DFT results

Within r2SCAN+rVV10, amorphous Ta87Zr13 oxide (remark: a learned potential made the glass) is found to have an average O Born effective charge Z* of -2.50 e, an average Ta Born effective charge Z* of 6.15 e and an average Zr Born effective charge Z* of 5.62 e.
RbLiBeTe2 (I-4m2) was studied in r2SCAN+rVV10 shifted to the HSE06 gap, where its RI (long-wavelength limit) equals 2.32, its high-frequency dielectric constant equals 5.40, its refractive index at a wavelength of 589 nm equals 2.46, its Δn(λ → ∞) equals 0.043, its optical birefringence at 589 nm equals 0.061 and its ν_d equals 12.
Sr2Nb2O7 (Cmc2_1) was studied in r2SCAN, where its crystal density equals 5.15 g/cm^3, its energy relative to the most stable decomposition products equals -9 meV per atom and its cohesive energy per atom equals 6.50 eV/atom. Experimentally, it has a density of 5.206 g/cm³ (from XRD lattice parameters).
Within HSE06, scrutinyite-type SnO2 is found to have a calculated energy band gap of 3.08 eV. Measurements on SnO2 (Pbcn) find a band gap of 3.74 eV (film, optical transmission).
Within PBEsol, Mg4Pd3In (P4/mmm) (-1.2% uniaxial strain along [001]) is found to have a V/N of 16.9 A^3/atom.
BaSrMgS3 (Pnma) was studied in r2SCAN+rVV10, where its energy above the convex hull equals 43 meV per atom, its cohesive energy per atom equals 4.71 eV/atom and its crystal density equals 3.72 g/cm^3.
Within r2SCAN+rVV10, a Fm-3m NaCl(100)/P-3m1 Nd2O2Se(01-11) junction, lattice match 2 is found to have a work of interfacial separation of 0.525 J/m2, a shortest interatomic distance across the interface of 2.32 Å and an interfacial dipole of -0.323 eV.
Within r2SCAN, Zr6RuAl2 (P-62m) is found to have a number of 4d electrons per zirconium atom in filled states of 3.0, a normalized first moment of the occupied Zr 4d projected density of states about E_F of -1.56 eV, a number of 4d electrons per ruthenium atom in filled states of 7.4, a normalized first moment of the occupied Ru 4d projected density of states about E_F of -2.73 eV, a number of 3p electrons per aluminum atom in filled states of 2.4 and a normalized first moment of the occupied Al 3p projected density of states about E_F of -1.98 eV.